Q: What does r2SCAN+U+rVV10 give for W<sub>2</sub>NCl<sub>8</sub> (P-1)?
A: The Pugh's ratio B/G is 1.62, the speed of sound (longitudinal) is 2.56 km s⁻¹, the transverse elastic wave velocity v<sub>t</sub> is 1.49 km s⁻¹, the Debye sound velocity v<sub>D</sub> is 1.65 km s⁻¹, the Debye temp. is 170 K and the minimum lattice contribution to the thermal conductivity is 0.37 W/(m K).

Task: estimate the r2SCAN result for Hf<sub>3</sub>Ti<sub>3</sub>CoTe<sub>2</sub> (hafnium titanium cobalt telluride) (P-62m) (remark: metallic, and in good metals electrons carry most of the heat).
Answer: Pugh's ratio B/G 1.86, speed of sound (longitudinal) 4.79 km s⁻¹, transverse elastic wave velocity v<sub>t</sub> 2.68 km s⁻¹, Debye sound velocity v<sub>D</sub> 2.98 km s⁻¹, Debye temp. 335 K and minimum lattice contribution to the thermal conductivity 0.80 W/(m K)

Q: What does r2SCAN+rVV10 give for C<sub>2</sub>H<sub>6</sub>N<sub>6</sub>O<sub>2</sub> (Cc)?
A: The Pugh's ratio B/G is 2.63, the speed of sound (longitudinal) is 4.56 km s⁻¹, the transverse elastic wave velocity v<sub>t</sub> is 2.29 km s⁻¹, the Debye sound velocity v<sub>D</sub> is 2.57 km s⁻¹, the Debye temp. is 373 K and the minimum lattice contribution to the thermal conductivity is 1.2 W/(m K).

Q: What does r2SCAN give for Sr<sub>2</sub>Zn<sub>3</sub>Ga<sub>2</sub> intermetallic (C2/m) (remark: metallic, and in good metals electrons carry most of the heat)?
A: The Pugh's ratio B/G is 1.96, the speed of sound (longitudinal) is 3.80 km s⁻¹, the transverse elastic wave velocity v<sub>t</sub> is 2.09 km s⁻¹, the Debye sound velocity v<sub>D</sub> is 2.33 km s⁻¹, the Debye temp. is 240 K and the minimum lattice contribution to the thermal conductivity is 0.53 W/(m K).

Task: estimate the r2SCAN result for La<sub>6</sub>RuZn<sub>5</sub> intermetallic (Immm) (remark: metallic, and in good metals electrons carry most of the heat).
Answer: Pugh's ratio B/G 2.55, speed of sound (longitudinal) 3.50 km s⁻¹, transverse elastic wave velocity v<sub>t</sub> 1.78 km s⁻¹, Debye sound velocity v<sub>D</sub> 1.99 km s⁻¹, Debye temp. 201 K and minimum lattice contribution to the thermal conductivity 0.45 W/(m K)

Q: What does r2SCAN give for Pt<sub>3</sub>Bi<sub>2</sub>Se<sub>2</sub> (platinum bismuth selenide) (I2<sub>1</sub>3) (remark: metallic, and in good metals electrons carry most of the heat)?
A: The Pugh's ratio B/G is 5.39, the speed of sound (longitudinal) is 2.83 km s⁻¹, the transverse elastic wave velocity v<sub>t</sub> is 1.09 km s⁻¹, the Debye sound velocity v<sub>D</sub> is 1.24 km s⁻¹, the Debye temp. is 130 K and the minimum lattice contribution to the thermal conductivity is 0.35 W/(m K).

Task: estimate the r2SCAN+U+rVV10 result for NaMo<sub>6</sub>Cl<sub>13</sub> (sodium molybdenum chloride) (P-1).
Answer: Pugh's ratio B/G 1.74, speed of sound (longitudinal) 2.92 km s⁻¹, transverse elastic wave velocity v<sub>t</sub> 1.67 km s⁻¹, Debye sound velocity v<sub>D</sub> 1.85 km s⁻¹, Debye temp. 192 K and minimum lattice contribution to the thermal conductivity 0.42 W/(m K)

Task: estimate the r2SCAN result for Ba<sub>3</sub>Au<sub>4</sub>Ge<sub>4</sub> (barium gold germanide) (Immm) (remark: metallic, and in good metals electrons carry most of the heat).
Answer: Pugh's ratio B/G 2.36, speed of sound (longitudinal) 3.29 km s⁻¹, transverse elastic wave velocity v<sub>t</sub> 1.71 km s⁻¹, Debye sound velocity v<sub>D</sub> 1.91 km s⁻¹, Debye temp. 193 K and minimum lattice contribution to the thermal conductivity 0.43 W/(m K)

Task: estimate the r2SCAN result for Sc<sub>3</sub>Al<sub>2</sub> intermetallic (P4<sub>2</sub>/mnm) (remark: metallic, and in good metals electrons carry most of the heat).
Answer: Pugh's ratio B/G 1.42, speed of sound (longitudinal) 7.09 km s⁻¹, transverse elastic wave velocity v<sub>t</sub> 4.27 km s⁻¹, Debye sound velocity v<sub>D</sub> 4.72 km s⁻¹, Debye temp. 508 K and minimum lattice contribution to the thermal conductivity 1.1 W/(m K)

Q: What does r2SCAN give for Ga<sub>2</sub>Al<sub>3</sub>O<sub>8</sub> (gallium aluminum oxide) (C2/m) (remark: metallic, and in good metals electrons carry most of the heat)?
A: The Pugh's ratio B/G is 2.22, the speed of sound (longitudinal) is 8.20 km s⁻¹, the transverse elastic wave velocity v<sub>t</sub> is 4.35 km s⁻¹, the Debye sound velocity v<sub>D</sub> is 4.86 km s⁻¹, the Debye temp. is 678 K and the minimum lattice contribution to the thermal conductivity is 2.1 W/(m K).

Task: estimate the r2SCAN+rVV10 result for La6In2NF (Fm-3m) (remark: metallic, and in good metals electrons carry most of the heat).
Answer: Pugh's ratio B/G 1.72, speed of sound (longitudinal) 4.06 km s⁻¹, transverse elastic wave velocity v<sub>t</sub> 2.33 km s⁻¹, Debye sound velocity v<sub>D</sub> 2.58 km s⁻¹, Debye temp. 258 K and minimum lattice contribution to the thermal conductivity 0.54 W/(m K)

Q: What does r2SCAN give for Zr<sub>2</sub>MnPd<sub>9</sub> intermetallic (P4/mmm) (remark: metallic, and in good metals electrons carry most of the heat)?
A: The Pugh's ratio B/G is 2.26, the speed of sound (longitudinal) is 5.12 km s⁻¹, the transverse elastic wave velocity v<sub>t</sub> is 2.70 km s⁻¹, the Debye sound velocity v<sub>D</sub> is 3.02 km s⁻¹, the Debye temp. is 359 K and the minimum lattice contribution to the thermal conductivity is 0.94 W/(m K).

Task: estimate the r2SCAN result for Re<sub>2</sub>P<sub>5</sub> (rhenium phosphide) (P-1).
Answer: Pugh's ratio B/G 1.40, speed of sound (longitudinal) 6.54 km s⁻¹, transverse elastic wave velocity v<sub>t</sub> 3.95 km s⁻¹, Debye sound velocity v<sub>D</sub> 4.37 km s⁻¹, Debye temp. 520 K and minimum lattice contribution to the thermal conductivity 1.3 W/(m K)

Task: estimate the r2SCAN result for In<sub>5</sub>Ga<sub>7</sub> intermetallic (P1) (remark: metallic, and in good metals electrons carry most of the heat).
Answer: Pugh's ratio B/G 3.18, speed of sound (longitudinal) 3.12 km s⁻¹, transverse elastic wave velocity v<sub>t</sub> 1.47 km s⁻¹, Debye sound velocity v<sub>D</sub> 1.65 km s⁻¹, Debye temp. 175 K and minimum lattice contribution to the thermal conductivity 0.43 W/(m K)

Task: estimate the r2SCAN result for LaIn(PO<sub>4</sub>)<sub>2</sub> (P-3).
Answer: Pugh's ratio B/G 1.23, speed of sound (longitudinal) 4.80 km s⁻¹, transverse elastic wave velocity v<sub>t</sub> 3.00 km s⁻¹, Debye sound velocity v<sub>D</sub> 3.30 km s⁻¹, Debye temp. 418 K and minimum lattice contribution to the thermal conductivity 1.1 W/(m K)

Q: What does r2SCAN give for Eu<sub>6</sub>NpO<sub>12</sub> (europium neptunium oxide) (R-3)?
A: The Pugh's ratio B/G is 2.24, the speed of sound (longitudinal) is 5.25 km s⁻¹, the transverse elastic wave velocity v<sub>t</sub> is 2.78 km s⁻¹, the Debye sound velocity v<sub>D</sub> is 3.11 km s⁻¹, the Debye temp. is 377 K and the minimum lattice contribution to the thermal conductivity is 1.0 W/(m K).

Q: What does r2SCAN give for B<sub>2</sub>SO<sub>6</sub> (Ibam)?
A: The Pugh's ratio B/G is 1.45, the speed of sound (longitudinal) is 7.42 km s⁻¹, the transverse elastic wave velocity v<sub>t</sub> is 4.45 km s⁻¹, the Debye sound velocity v<sub>D</sub> is 4.92 km s⁻¹, the Debye temp. is 689 K and the minimum lattice contribution to the thermal conductivity is 2.0 W/(m K).

Q: What does r2SCAN give for avogadrite (KBF4) (Pnma)?
A: The Pugh's ratio B/G is 2.36, the speed of sound (longitudinal) is 3.78 km s⁻¹, the transverse elastic wave velocity v<sub>t</sub> is 1.97 km s⁻¹, the Debye sound velocity v<sub>D</sub> is 2.20 km s⁻¹, the Debye temp. is 276 K and the minimum lattice contribution to the thermal conductivity is 0.76 W/(m K).

Task: estimate the r2SCAN+rVV10 result for ScNbS4 (C2/m).
Answer: Pugh's ratio B/G 1.43, speed of sound (longitudinal) 4.61 km s⁻¹, transverse elastic wave velocity v<sub>t</sub> 2.78 km s⁻¹, Debye sound velocity v<sub>D</sub> 3.07 km s⁻¹, Debye temp. 331 K and minimum lattice contribution to the thermal conductivity 0.74 W/(m K)

Task: estimate the r2SCAN+rVV10 result for SnS2O6F2 (P21/c).
Answer: Pugh's ratio B/G 1.80, speed of sound (longitudinal) 3.23 km s⁻¹, transverse elastic wave velocity v<sub>t</sub> 1.83 km s⁻¹, Debye sound velocity v<sub>D</sub> 2.03 km s⁻¹, Debye temp. 250 K and minimum lattice contribution to the thermal conductivity 0.66 W/(m K)

Q: What does r2SCAN give for CaF2 (Fm-3m)?
A: The Pugh's ratio B/G is 2.03, the speed of sound (longitudinal) is 6.79 km s⁻¹, the transverse elastic wave velocity v<sub>t</sub> is 3.70 km s⁻¹, the Debye sound velocity v<sub>D</sub> is 4.13 km s⁻¹, the Debye temp. is 518 K and the minimum lattice contribution to the thermal conductivity is 1.4 W/(m K).
Experiment gives it a longitudinal speed of sound of 6.674 km/s (fluorite, 295.5 K, Hill average of single-crystal constants, pulse ultrasonic), a transverse speed of sound of 3.659 km/s (fluorite, 298 K, Hill average of single-crystal constants, pulse ultrasonic) and a Debye temperature of 515 K (273 K, from elastic constants).

Q: What does r2SCAN give for Sm3GaO6 (Cmc21)?
A: The Pugh's ratio B/G is 2.36, the speed of sound (longitudinal) is 5.61 km s⁻¹, the transverse elastic wave velocity v<sub>t</sub> is 2.92 km s⁻¹, the Debye sound velocity v<sub>D</sub> is 3.27 km s⁻¹, the Debye temp. is 401 K and the minimum lattice contribution to the thermal conductivity is 1.1 W/(m K).

Task: estimate the r2SCAN result for Y4IrAg3 (P4/mmm) (remark: metallic, and in good metals electrons carry most of the heat).
Answer: Pugh's ratio B/G 2.73, speed of sound (longitudinal) 3.96 km s⁻¹, transverse elastic wave velocity v<sub>t</sub> 1.97 km s⁻¹, Debye sound velocity v<sub>D</sub> 2.21 km s⁻¹, Debye temp. 232 K and minimum lattice contribution to the thermal conductivity 0.55 W/(m K)

Task: estimate the r2SCAN result for gamma0-lithium magnesium orthosilicate.
Answer: Pugh's ratio B/G 1.85, speed of sound (longitudinal) 7.82 km s⁻¹, transverse elastic wave velocity v<sub>t</sub> 4.38 km s⁻¹, Debye sound velocity v<sub>D</sub> 4.88 km s⁻¹, Debye temp. 665 K and minimum lattice contribution to the thermal conductivity 1.9 W/(m K)

Task: estimate the r2SCAN result for Ca6Al3Si8N18 (P1).
Answer: Pugh's ratio B/G 1.78, speed of sound (longitudinal) 9.47 km s⁻¹, transverse elastic wave velocity v<sub>t</sub> 5.36 km s⁻¹, Debye sound velocity v<sub>D</sub> 5.96 km s⁻¹, Debye temp. 779 K and minimum lattice contribution to the thermal conductivity 2.2 W/(m K)

Task: estimate the r2SCAN result for Zr2Pt9Cu (P4/mmm) (remark: metallic, and in good metals electrons carry most of the heat).
Answer: Pugh's ratio B/G 2.74, speed of sound (longitudinal) 4.47 km s⁻¹, transverse elastic wave velocity v<sub>t</sub> 2.22 km s⁻¹, Debye sound velocity v<sub>D</sub> 2.49 km s⁻¹, Debye temp. 296 K and minimum lattice contribution to the thermal conductivity 0.79 W/(m K)

Q: What does r2SCAN give for Ca2PtIn (P4/mmm) (remark: metallic, and in good metals electrons carry most of the heat)?
A: The Pugh's ratio B/G is 2.52, the speed of sound (longitudinal) is 3.37 km s⁻¹, the transverse elastic wave velocity v<sub>t</sub> is 1.72 km s⁻¹, the Debye sound velocity v<sub>D</sub> is 1.92 km s⁻¹, the Debye temp. is 197 K and the minimum lattice contribution to the thermal conductivity is 0.45 W/(m K).

Q: What does r2SCAN give for Y<sub>3</sub>CTe (Cmcm) (remark: metallic, and in good metals electrons carry most of the heat)?
A: The Pugh's ratio B/G is 1.46, the speed of sound (longitudinal) is 4.96 km s⁻¹, the transverse elastic wave velocity v<sub>t</sub> is 2.97 km s⁻¹, the Debye sound velocity v<sub>D</sub> is 3.28 km s⁻¹, the Debye temp. is 341 K and the minimum lattice contribution to the thermal conductivity is 0.74 W/(m K).

Q: What does r2SCAN give for TiMo5 (Cmmm) (remark: metallic, and in good metals electrons carry most of the heat)?
A: The Pugh's ratio B/G is 2.25, the speed of sound (longitudinal) is 6.45 km s⁻¹, the transverse elastic wave velocity v<sub>t</sub> is 3.41 km s⁻¹, the Debye sound velocity v<sub>D</sub> is 3.81 km s⁻¹, the Debye temp. is 454 K and the minimum lattice contribution to the thermal conductivity is 1.2 W/(m K).

Q: What does r2SCAN give for ZrRhAl (P-62m) (remark: metallic, and in good metals electrons carry most of the heat)?
A: The Pugh's ratio B/G is 3.04, the speed of sound (longitudinal) is 5.67 km s⁻¹, the transverse elastic wave velocity v<sub>t</sub> is 2.71 km s⁻¹, the Debye sound velocity v<sub>D</sub> is 3.05 km s⁻¹, the Debye temp. is 352 K and the minimum lattice contribution to the thermal conductivity is 0.93 W/(m K).

Q: What does r2SCAN give for NbCuGa<sub>2</sub> intermetallic (P4/mmm) (remark: metallic, and in good metals electrons carry most of the heat)?
A: The Pugh's ratio B/G is 1.78, the speed of sound (longitudinal) is 5.63 km s⁻¹, the transverse elastic wave velocity v<sub>t</sub> is 3.19 km s⁻¹, the Debye sound velocity v<sub>D</sub> is 3.55 km s⁻¹, the Debye temp. is 431 K and the minimum lattice contribution to the thermal conductivity is 1.1 W/(m K).

Q: What does r2SCAN+rVV10 give for C<sub>6</sub>H<sub>12</sub>O<sub>4</sub>S (P2<sub>1</sub>)?
A: The Pugh's ratio B/G is 1.92, the speed of sound (longitudinal) is 4.69 km s⁻¹, the transverse elastic wave velocity v<sub>t</sub> is 2.60 km s⁻¹, the Debye sound velocity v<sub>D</sub> is 2.89 km s⁻¹, the Debye temp. is 434 K and the minimum lattice contribution to the thermal conductivity is 1.4 W/(m K).